compound & space group & measured & theory & result \\
\hline
cubic barium difluoride & - & volume = 19.86 Å³/atom (diffraction) & PET-OMAD-S+D3(BJ) (machine-learned potential) & atomic volume 19.1 Å³ per atom \\
demicheleite-(I) (bismuth sulfide iodide) & - & - & r2SCAN+rVV10 & wavenumber of the softest optical phonon 27 1/cm; frequency of the highest optical mode at the Γ point (LO–TO splitting included) 300 1/cm \\
Ce₂AsON & I4̄m2 & - & DFT-r2SCAN & theoretical density 6.96 g/cm^3; energy above the convex hull of competing phases 10 meV atom⁻¹; crystal binding energy relative to isolated atoms 5.94 eV/atom \\
MgAuIn & F4̄3m & - & DFT-r2SCAN & theoretical density 8.30 g/cm^3; energy above the convex hull of competing phases -47 meV atom⁻¹; N(EF) 0.37 per eV per atom \\